DFT results

Within r²SCAN + spin-orbit coupling, Fe9Nb2Hf (space group No. 166) is found to have a MCA constant of 0.61 MJ/m³, an E_MAE of 0.068 meV per magnetic atom, a μ₀H_K of 1.1 T, a magnetic hardness parameter of 0.66, a theoretical maximum energy product of 352 kJ/m³ and a magnetic polarization J (spin only) of 1.33 T.
Within r²SCAN + spin-orbit coupling, Fe8MoHf3 (space group No. 160) is found to have a MCA constant of -0.42 MJ/m³, an E_MAE of -0.055 meV per magnetic atom and a magnetic polarization J (spin only) of 1.16 T.
Cu3IrNi4 (space group No. 13) was studied in r²SCAN + spin-orbit coupling, where its MCA constant equals 1.91 MJ/m³, its E_MAE equals 0.22 meV per magnetic atom, its μ₀H_K equals 13 T, its magnetic hardness parameter equals 4.05, its theoretical maximum energy product equals 29 kJ/m³ and its magnetic polarization J (spin only) equals 0.38 T.
Pt3V (space group No. 59) was studied in r²SCAN + spin-orbit coupling, where its MCA constant equals 3.37 MJ/m³ and its E_MAE equals 1.2 meV per magnetic atom.
CoPt2 (space group Immm) was studied in r²SCAN + spin-orbit coupling, where its MCA constant equals 4.71 MJ/m³, its magnetic hardness parameter equals 3.15, its theoretical maximum energy product equals 119 kJ/m³ and its magnetic polarization J (spin only) equals 0.77 T.
Within r²SCAN + spin-orbit coupling, ordered MnTe0.5Se1.5 (space group No. 6) is found to have a MCA constant of 3.16 MJ/m³, an E_MAE of 1.3 meV per magnetic atom, a μ₀H_K of 15 T, a magnetic hardness parameter of 3.72, a theoretical maximum energy product of 57 kJ/m³ and a magnetic polarization J (spin only) of 0.54 T.
C20H30Cl2MnN8O4 (space group No. 2) was studied in r²SCAN + spin-orbit coupling, where its MCA constant equals 0.0080 MJ/m³ and its E_MAE equals 0.031 meV per magnetic atom.
Within r²SCAN + spin-orbit coupling, Cr3HfGe2 (space group No. 194) is found to have a MCA constant of 0.67 MJ/m³, an E_MAE of 0.13 meV per magnetic atom, a μ₀H_K of 6.7 T, a magnetic hardness parameter of 3.63, a theoretical maximum energy product of 13 kJ/m³ and a magnetic polarization J (spin only) of 0.25 T.
Within r²SCAN + spin-orbit coupling, Zn3Mn (space group No. 194) is found to have a MCA constant of -0.056 MJ/m³, an E_MAE of -0.020 meV per magnetic atom and a magnetic polarization J (spin only) of 0.73 T.
Pt3Rh2Fe3 (space group No. 71) was studied in r²SCAN + spin-orbit coupling, where its MCA constant equals 7.31 MJ/m³, its E_MAE equals 1.7 meV per magnetic atom, its μ₀H_K equals 14 T, its magnetic hardness parameter equals 2.37, its theoretical maximum energy product equals 326 kJ/m³ and its magnetic polarization J (spin only) equals 1.28 T.
CuNi14V (space group No. 123) was studied in r²SCAN + spin-orbit coupling, where its MCA constant equals -0.15 MJ/m³, its E_MAE equals -0.012 meV per magnetic atom and its magnetic polarization J (spin only) equals 0.51 T.
Ga4Co3Sc2 (space group No. 69) was studied in r²SCAN + spin-orbit coupling, where its MCA constant equals 0.50 MJ/m³ and its E_MAE equals 0.14 meV per magnetic atom.
Fe5TaZr4 (space group No. 123) was studied in r²SCAN + spin-orbit coupling, where its MCA constant equals 1.05 MJ/m³ and its E_MAE equals 0.21 meV per magnetic atom.
Within r²SCAN + spin-orbit coupling, InMnCu2S4 (space group No. 121) is found to have a MCA constant of -0.10 MJ/m³, an E_MAE of -0.10 meV per magnetic atom and a magnetic polarization J (spin only) of 0.29 T.
Within r²SCAN + spin-orbit coupling, Hf6MnTe2 (space group P-62m) is found to have a MCA constant of -2.45 MJ/m³, an E_MAE of -2.8 meV per magnetic atom and a magnetic polarization J (spin only) of 0.12 T.
Within r²SCAN + spin-orbit coupling, VTe3 (space group No. 63) is found to have a MCA constant of 1.05 MJ/m³ and an E_MAE of 0.66 meV per magnetic atom.
NiRh3Ir (space group P-1) was studied in r²SCAN + spin-orbit coupling, where its MCA constant equals 0.70 MJ/m³, its E_MAE equals 0.29 meV per magnetic atom, its μ₀H_K equals 6.6 T, its magnetic hardness parameter equals 3.50, its theoretical maximum energy product equals 14 kJ/m³ and its magnetic polarization J (spin only) equals 0.27 T.
Ni3Mn2La (space group No. 191) was studied in r²SCAN + spin-orbit coupling, where its MCA constant equals -0.75 MJ/m³ and its magnetic polarization J (spin only) equals 1.05 T.
NiFeMn2N (space group No. 123) was studied in r²SCAN + spin-orbit coupling, where its MCA constant equals -0.68 MJ/m³, its E_MAE equals -0.062 meV per magnetic atom and its magnetic polarization J (spin only) equals 2.13 T.
Pt6MnTi (space group No. 123) was studied in r²SCAN + spin-orbit coupling, where its MCA constant equals -1.96 MJ/m³, its E_MAE equals -1.5 meV per magnetic atom and its magnetic polarization J (spin only) equals 0.47 T.
CrZnN2 (space group No. 33) was studied in r²SCAN + spin-orbit coupling, where its MCA constant equals 0.036 MJ/m³, its E_MAE equals 0.010 meV per magnetic atom and its magnetic polarization J (spin only) equals 0.52 T.
Within r²SCAN + spin-orbit coupling, Nb3V4Sn2 (space group P-3m1) is found to have a MCA constant of -0.43 MJ/m³ and an E_MAE of -0.10 meV per magnetic atom.
Within r²SCAN + spin-orbit coupling, TlYCrCl6 (space group C2) is found to have a MCA constant of 0.22 MJ/m³, an E_MAE of 0.37 meV per magnetic atom and a magnetic polarization J (spin only) of 0.18 T.
Within r²SCAN + spin-orbit coupling, Mn2HfSnO6 (space group R3) is found to have a MCA constant of -0.12 MJ/m³ and an E_MAE of -0.045 meV per magnetic atom.
Ba2MnZn2As2O2 (space group I4/mmm) was studied in r²SCAN + spin-orbit coupling, where its MCA constant equals -0.12 MJ/m³ and its E_MAE equals -0.13 meV per magnetic atom.
CrH2F2 (space group No. 12) was studied in r²SCAN + spin-orbit coupling, where its MCA constant equals 1.06 MJ/m³ and its E_MAE equals 0.39 meV per magnetic atom.
Within r²SCAN + spin-orbit coupling, GaMnCuSe3 (space group No. 8) is found to have a MCA constant of 0.11 MJ/m³ and an E_MAE of 0.092 meV per magnetic atom.
Mn3NiO8 (space group No. 166) was studied in r²SCAN + spin-orbit coupling, where its MCA constant equals -0.27 MJ/m³ and its E_MAE equals -0.071 meV per magnetic atom.
When CoPt (P4/mmm) is measured, the magnetic anisotropy constant is 4.9 MJ/m³ and the net moment is 1.2 μB/atom. Within r²SCAN + spin-orbit coupling, L10 CoPt (space group P4/mmm) is found to have a MCA constant of 4.21 MJ/m³, an E_MAE of 0.70 meV per magnetic atom, a μ₀H_K of 9.9 T, a magnetic hardness parameter of 2.15, a theoretical maximum energy product of 227 kJ/m³ and a magnetic polarization J (spin only) of 1.07 T.